DFT results

Ca3Pd2 (space group Immm) by DFT (PBEsol) -> longitudinal wave speed cL in a polycrystal 3.879 km/s, transverse wave speed cT in a polycrystalline solid 1.910 km/s, Debye characteristic temperature from elastic data 219.5 K
rock-salt niobium monocarbide by PET-MAD-S 1.6 (machine-learned potential) -> longitudinal wave speed cL in a polycrystal 6.789 km/s, transverse wave speed cT in a polycrystalline solid 3.697 km/s, Debye characteristic temperature from elastic data 545.7 K; vs expt.: Debye temperature = 790 K (calorimetric, T³ term of the low-temperature heat capacity)
Ge2 O3 S1 (space group P21) by DFT (PBEsol) -> longitudinal wave speed cL in a polycrystal 3.729 km/s, transverse wave speed cT in a polycrystalline solid 2.400 km/s, Debye characteristic temperature from elastic data 303.7 K
Ag1 Pd3 Pt5 (space group Imm2) by DFT (PBEsol) -> longitudinal wave speed cL in a polycrystal 4.405 km/s, transverse wave speed cT in a polycrystalline solid 2.047 km/s, Debye characteristic temperature from elastic data 278.4 K
Ga1 N1 Sc3 (space group Pm-3m) by PET-OMAD-S (machine-learned potential) -> longitudinal wave speed cL in a polycrystal 7.120 km/s, transverse wave speed cT in a polycrystalline solid 4.332 km/s, Debye characteristic temperature from elastic data 561.9 K
Ba1 Ca4 P4 Sr1 (space group C2/m) by DFT (PBEsol) (remark: doubtful: it relaxed to a cell whose proportions differ from the given one's by over 8%) -> longitudinal wave speed cL in a polycrystal 5.030 km/s, transverse wave speed cT in a polycrystalline solid 2.823 km/s, Debye characteristic temperature from elastic data 304.9 K
tantalum phosphide (space group Fm-3m) by DFT (PBEsol) -> longitudinal wave speed cL in a polycrystal 5.258 km/s, transverse wave speed cT in a polycrystalline solid 2.701 km/s, Debye characteristic temperature from elastic data 359.1 K
C1 Fe1 Ir1 Mg1 Ru1 (space group Pmmm) by HSE06 hybrid DFT (remark: not the ground state) -> longitudinal wave speed cL in a polycrystal 5.918 km/s, transverse wave speed cT in a polycrystalline solid 3.244 km/s, Debye characteristic temperature from elastic data 459.3 K
Hg1 Se4 Zn3 (space group Cm) by DFT (PBEsol) -> longitudinal wave speed cL in a polycrystal 3.831 km/s, transverse wave speed cT in a polycrystalline solid 1.930 km/s, Debye characteristic temperature from elastic data 223.8 K
Ag3 Pd1 Ta2 (space group Pm) by DFT (PBEsol) -> longitudinal wave speed cL in a polycrystal 4.461 km/s, transverse wave speed cT in a polycrystalline solid 2.156 km/s, Debye characteristic temperature from elastic data 284.3 K
La1 Mn2 P4 Ru2 Y1 (space group C222) by HSE06 hybrid DFT -> longitudinal wave speed cL in a polycrystal 6.203 km/s, transverse wave speed cT in a polycrystalline solid 3.788 km/s, Debye characteristic temperature from elastic data 499.5 K
Au1 Cu4 Pd1 (space group F-43m) by PET-OMat-S (machine-learned potential) -> longitudinal wave speed cL in a polycrystal 4.172 km/s, transverse wave speed cT in a polycrystalline solid 1.965 km/s, Debye characteristic temperature from elastic data 277.2 K
As1 P2 S3 Sc6 (space group C2/m) by DFT (PBEsol) -> longitudinal wave speed cL in a polycrystal 6.994 km/s, transverse wave speed cT in a polycrystalline solid 4.117 km/s, Debye characteristic temperature from elastic data 519.3 K
Si3GeC4 (space group P-43m) by PET-OMAD-S (machine-learned potential) -> longitudinal wave speed cL in a polycrystal 10.34 km/s, transverse wave speed cT in a polycrystalline solid 6.447 km/s, Debye characteristic temperature from elastic data 959.5 K